First-principles data

[PET-OMAD-S (machine-learned potential)] B20 CoSi in P213: shear modulus (Hill average) = 120.0 GPa, Young's modulus (Hill average) = 305.8 GPa, elastic constant C11 = 380.4 GPa, elastic constant C12 = 148.9 GPa, elastic constant C44 = 122.9 GPa, Poisson's ratio (Hill average) = 0.275; vs measured: C11 = 354.3 GPa (single crystal, 6.5 K, sound velocities), C12 = 133.2 GPa (single crystal, 6.5 K, sound velocities), C44 = 115.9 GPa (single crystal, 300 K)
[GGA-PBEsol] B2 PdCa: phonon-limited resistivity at 300 K along the best direction = 7.67 μΩ cm, ratio of the highest to the lowest resistivity by direction = 1.00, phonon-limited resistivity at 77 K by Ziman's formula = 1.63 μΩ cm, rise of the phonon-limited resistivity with temperature at 300 K = 0.34 % per K, Drude lifetime of the electrons at 300 K = 28.2 fs, plasma energy in PBEsol = 4.75 eV
[GGA-PBEsol] tetragonal CuPd2H2 in I4/mmm: energy of formation = -0.2 eV/atom
[r²SCAN] tetragonal Os2CsB2 in I4/mmm: density = 8.48 g/cm³, energy above competing phases = 240 meV/atom, cohesive energy = 5.83 eV/atom, states at Fermi level = 0.47 per eV per atom
[r2SCAN+rVV10] orthorhombic MoO2Cl2·H2O in Pmn21: binding energy of chains = 204 meV/Å, binding energy of chains without the dispersion term = 114 meV/Å
[a relaxation time of 10 fs in r2SCAN with spin-orbit coupling] tetragonal AuZnPS4 in I-4, temperature: 300, doping: 19: peak power factor with electrons at 300 K for 10 fs = 2.2 μW/(cm K²), peak power factor with holes at 300 K for 10 fs = 17.6 μW/(cm K²)
[HSE] BaLu2SnO6 in R3: volume = 14 Å³/atom
[r²SCAN] Li2AuF5 in C2/c: net moment = 0.0 μB/atom
[r2SCAN+D3(BJ)] brucite MgH2O2, atomically thin sheet, 3 layers thick: cleavage energy = 0.7 J/m2
[r2SCAN+rVV10] monoclinic calcium thiocyanate (Ca(SCN)2) in C2/c: volume = 17 Å³/atom; vs measured: volume = 17.37 Å³/atom (diffraction)
[GGA-PBE] orthorhombic Au2Er7Te2 in Imm2 (remark: 4f moments left out): net moment = 0.0 μB/atom
[GGA-PBE] orthorhombic AgCsCl2: volume = 32 Å³/atom; vs measured: volume = 29.84 Å³/atom (diffraction)
[LDA] rhombohedral PbSiSe3 in R3m, biaxially strained by -1.6% in the (0001) plane: density of states within about 0.2 eV of the Fermi level = 0.194 states/eV per atom
[GGA-PBEsol] orthorhombic Ta15HfO35 in Amm2, wavelength: 633, thickness: 10: least plasma energy over polarisations = 0.01 eV, ratio of the second-greatest to the greatest of the three principal plasma energies = 0.99, width of the clear window above the lowest plasmon = 1.00 eV, reflectance at 633 nm = 27 %, plasmonic quality −ε1/ε2 at 633 nm = 0.00, lightness L* = 42
[r²SCAN] rhombohedral Au3K4I in R-3m: density = 5.51 g/cm³, cohesive energy = 2.49 eV/atom
[r2SCAN+rVV10] AuSn2 in P63mc: density = 9.74 g/cm³, energy above competing phases = 65 meV/atom, cohesive energy = 3.62 eV/atom, states at Fermi level = 0.47 per eV per atom; vs measured: AuSn2 (ε, orthorhombic, Pbca): density = 10.07 g/cm³